DFT results

compound & space group & system & theory & remark & result & measured \\
\hline
ordered PbSe$_{0.5}$Te$_{0.5}$ & P4/nmm & neutral Te-site vacancy (VTe), 32-atom cell & HSE & doubtful: the moment doesn't fit the electron count, so bands are partly filled on this k-mesh & calculated occupied-unoccupied gap 0.000 eV; total spin magnetic moment of the cell 0.746 μB; largest single-site spin moment (m$_{max}$) 0.137 μB & - \\
potassium triselenide & Cmc2$_{1}$ & - & r2SCAN+rVV10 and r2SCAN & - & highest longitudinal piezoelectric constant e 0.39 C/m2; highest longitudinal piezoelectric charge constant d 10.8 pC/N; highest piezoelectric d constant for shear deformation 16.8 pC/N; magnitude of d$_{h}$ 10.0 pC/N; longitudinal g$_{max}$ 116 mV m/N; maximum piezoelectric coupling k² for the thickness mode 4.1 % & - \\
CrB-type YbSi & - & - & r²SCAN & - & avg. Bader vol. (Yb) 17.4 Å^3; avg. Bader vol. (Si) 26.1 Å^3 & - \\
Mo1 N8 Ti7 & Fm$\bar{3}$m & - & r²SCAN & - & volume per atom 10 Å³ per atom & - \\
ordered Ba$_{1.5}$Ca$_{0.5}$Zn & P4mm & - & r²SCAN & - & bulk elastic modulus 16 GPa & - \\
Y6CTe2 & P21/c & - & r2SCAN+rVV10 & - & Y 4d orbital occupancy per atom 2.1; C 2p orbital occupancy per atom 3.3; normalized first moment of the occupied C 2p projected density of states about E$_{F}$ -2.40 eV; Te 5s orbital occupancy per atom 1.6; normalized first moment of the occupied Te 5s projected density of states about E$_{F}$ -12.80 eV; Te 5p orbital occupancy per atom 4.3 & - \\
Hf1 Mg14 Y1 & Amm2 & - & r²SCAN & - & Bader partial charge averaged over Y sites 0.90 e; Bader partial charge averaged over Mg sites 0.31 e; Bader partial charge averaged over Hf sites -5.29 e & - \\
Ce1 Cr1 O6 Ti1 & P4$_{2}$nm & - & r2SCAN+U & - & effective density of states in the valence band at 300 K 2.6e+20 cm^-3; ΔE to next VB (same spin) 0.00 eV; energy spacing ΔE between the α- and β-spin valence-band tops 0.17 eV & - \\
CsRbIn2I8 & R-3 & - & r2SCAN+rVV10 & - & first-neighbor distance r(In–I) 2.72 Å; first-neighbor distance r(Rb–I) 3.64 Å; first-neighbor distance r(Cs–I) 4.06 Å & - \\
Ag2 Hg1 S2 Se2 Sn1 & C2 & - & r2SCAN + SOC & The undoped crystal's own electrons and holes change the coefficient by 10 μV/K or more up to 10¹⁸ per cm³ at 300 K, up to 10¹⁹ at 600 K and up to 10²⁰ at 900 K, and the second set's often at heavier doping and lower temperature too. Those values, of which some even have their sign reversed, hang on the gap, and on giving electrons and holes the same relaxation time. r2SCAN usually makes a gap too narrow. HSE06 gives these bands a gap of 0.74 eV & intrinsic carrier concentration at 300 K 7.4e+16 cm^-3; intrinsic carrier concentration at 600 K 1.9e+18 cm^-3; intrinsic carrier concentration at 900 K 8e+18 cm^-3 & - \\
K2VO2(PO4) & P21/c & - & r²SCAN & - & u$_{rms}$(K) along a at 298 K 0.163 Å; rms displacement u$_{rms}$ of K along [010] at T = 298 K 0.157 Å; rms displacement of K along c at 298 K 0.187 Å; u$_{rms}$(V) along a at 298 K 0.113 Å; rms displacement u$_{rms}$ of V along [010] at T = 298 K 0.130 Å; rms displacement of V along c at 298 K 0.108 Å & - \\
YGaTe3 & Ama2 & - & r2SCAN+rVV10 and r2SCAN & - & Raman shift Δν̃ of the most intense peak 119 1/cm; area % of the strongest Raman peak 25; scattering efficiency per unit path length and solid angle of the strongest Raman peak 5300 ×10⁻⁹ per cm per sr; Raman scattering efficiency integrated over the whole spectrum 21000 ×10⁻⁹ per cm per sr; average electronic dielectric constant 7.88 & - \\
LiAlO2 & P41212 & - & r²SCAN & - & Al NQCC (absolute value) 3.07 MHz; highest NQR transition frequency for Al 0.856 MHz; EFG V$_{zz}$ (O) 2.71 ×10²¹ V/m²; asymmetry parameter of the electric field gradient at O 0.68; O NQCC (absolute value) 1.68 MHz; highest NQR transition frequency for O 0.468 MHz & quadrupole coupling 3.33 MHz (for Al, for ²⁷Al, by nuclear magnetic resonance, on a single crystal) \\
ordered MoSe$_{0.5}$S$_{1.5}$ & P$\bar{6}$m2 & - & r2SCAN+rVV10 & without LO-TO splitting & highest-frequency Γ mode without LO–TO splitting 468 1/cm & - \\
Ga1 In1 S3 & Cmc2$_{1}$ & Ga-on-In antisite (GaIn), in the growth that favours it most & r2SCAN+rVV10 with HSE06 band edges & - & defect formation enthalpy with the Fermi energy at midgap 0.40 eV & - \\
Cl5 Co1 Tl3 & I4/mcm & - & r2SCAN+U+rVV10 & - & modulus of elasticity in shear 10.7 GPa; Young's modulus 28.1 GPa; lateral contraction ratio ν 0.31; D$_{calc}$ 5.75 g/cc; bulk modulus (K) 24.1 GPa; elastic anisotropy index Aᵁ 0.85 & - \\
Ta & P-421m & at 300 K & r²SCAN & metallic, and in good metals electrons carry most of the heat; the lattice part leaves out scattering by electrons, so may be too high & Wiedemann–Franz electronic thermal conductivity at 300 K 3.7 W m⁻¹ K⁻¹; lattice thermal conductivity 8.2 W m⁻¹ K⁻¹; isotopically pure κ$_{ph}$ 8.2 W m⁻¹ K⁻¹; lattice thermal conductivity at a crystallite size of 100 nm 5.3 W m⁻¹ K⁻¹; lattice thermal diffusivity α$_{L}$ 3.8 mm²/s; constant-volume heat capacity 2.17 MJ/(m³ K); anharmonic phonon linewidth as a percentage of phonon frequency (weighted by heat capacity) 0.37 & Ta (bcc, Im-3m): thermal conductivity 0.54 W/(cm K) (293 K) \\
Nb2 S2 Se4 Ti1 & R3m & - & r2SCAN+rVV10 & - & D(E$_{F}$) 0.32 per eV per atom & - \\
Bi1 Eu2 Rb2 Sb1 & P4mm & - & r2SCAN+U & - & avg. spin mag. moment per Eu (own + induced) 6.96 μB & - \\
Sc11Ir4 & Fm-3m & - & r²SCAN & - & optical dielectric constant (real part, 633 nm) 9.8; imaginary permittivity ε″ at 633 nm 17 & - \\
O7 Pb1 Ti3 & P2$_{1}$/m & Pb-on-Ti antisite (PbTi), site 2e at 0.55 0.25 0.9 & HSE & - & (0/2-) charge transition level above the VBM 2.35 eV; (0/2-) charge transition level below the CBM 0.96 eV & - \\
Mn3 Ru1 Sn8 & P422 & - & mBEEF & doubtful: it includes the strain energy of another functional's geometry & enthalpy of mixing ΔH$_{mix}$ from the I4/mcm end members MnSn$_{2}$ and RuSn$_{2}$ -40.28 meV per atom & - \\
Ca2Ga2O5 & Ima2 & holes & HSE06 + SOC & - & 300 K Seebeck coefficient when doped to 1e+18 carriers per cubic centimeter 596 uV/K; 300 K Seebeck coefficient when doped to 1e+19 carriers per cubic centimeter 398 uV/K; 300 K Seebeck coefficient when doped to 1e+20 carriers per cubic centimeter 201 uV/K; 300 K Seebeck coefficient when doped to 1e+21 carriers per cubic centimeter 40 uV/K & - \\
C$_{20}$H$_{12}$F$_{2}$N$_{4}$O$_{4}$ & Cc & - & HSE06+D3(BJ) & doubtful: the cells may differ in a second way, such as a distortion that only some of them made, so their differences needn't come from the stated change & calculated direct gap E$_{g}$,dir 2.317 eV; harmonic average of the effective mass of holes over crystal directions 7.163 m0 & - \\